Within PET-OMAD-S (machine-learned potential), Rb3KBr4 (space group Pm-3m) is found to have a shear modulus (Hill average) of 7.17 GPa, a Young's modulus (Hill average) of 18.43 GPa, a highest zone-centre vibration of the computed cell of 93.65 cm⁻¹, an energy of mixing from KBr and RbBr in the Fm-3m structure of 4.927 meV/atom, a Poisson's ratio (Hill average) of 0.285 and a longitudinal speed of sound in a polycrystal of 2.698 km/s. zircon-type ErCrO4 was studied in PBE (remark: 4f moments left out), where its largest atomic moment equals 0.75 μB, its magnetisation equals 0.15 T, its size of the spin polarisation at Fermi level equals 100 % and its lead of parallel spins over the best other order equals 13 meV per magnetic atom. Experiment gives PbTiO3 (P4mm) a density of 7.9 g/cm³ (single crystal). tetragonal PbTiO3 (space group P4mm) was studied in r2SCAN, where its density equals 7.60 g/cm³, its energy above competing phases equals -27 meV/atom and its cohesive energy equals 5.75 eV/atom. In experiments on unstrained CdTe (zinc blende, F-43m), the band gap is 1.5 eV. Within HSE06, CdTe (+0.75% (111) biaxial strain) is found to have a calculated smallest direct gap of 1.355 eV. Ge2P2S6 (space group P21/c) was studied in r2SCAN+D4, where its volume equals 22.7 Å³/atom. Ti4FeSi3 (space group I4/mcm) was studied in r2SCAN, where its volume equals 14.3 Å³/atom. NiPd3Al4 (space group Im-3m) was studied in PBE, where its density equals 7.19 g/cm³, its energy above competing phases equals 57 meV/atom, its cohesive energy equals 4.49 eV/atom and its states at Fermi level equals 0.38 per eV per atom. Within HSE06, BaPb2P2 (space group P-3m1) is found to have a calculated band gap of 0.55 eV. Lu2CI (space group I41/amd) was studied in r2SCAN, where its energy of formation equals -0.35 eV/atom. In the lab, NiMnO3 (R-3) shows a saturation moment per atom of 0.088 μB (298 K, room temperature, not ground state). NiMnO3 (space group R3c) was studied in r2SCAN+rVV10, where its net moment equals 0.20 μB/atom. Within HSE06, pyrochlore Lu2Sn2O7 is found to have a volume of 12.4 Å³/atom. In experiments on ZrMo2 (Fd-3m), the volume is 17.92 Å³/atom (diffraction). Within r2SCAN, cubic Laves phase ZrMo2 is found to have a volume of 18.2 Å³/atom. Within HSE06, LiAgPo (space group F-43m) is found to have a calculated least direct gap of 0.46 eV and a calculated band gap with spin-orbit coupling of 0.00 eV. Na2Ca2Ta3O10 (space group I4/mmm) was studied in r2SCAN+rVV10, where its ratio of the second-greatest to the greatest of the three principal plasma energies equals 1. MgH(BH4) (space group P212121) was studied in r2SCAN, where its density equals 0.70 g/cm³, its energy above competing phases equals 26 meV/atom and its cohesive energy equals 3.03 eV/atom. Ac3Hf2N6 (space group I4/mmm) was studied in r2SCAN, where its density equals 9.91 g/cm³, its cohesive energy equals 6.29 eV/atom and its states at Fermi level equals 0.265 per eV per atom.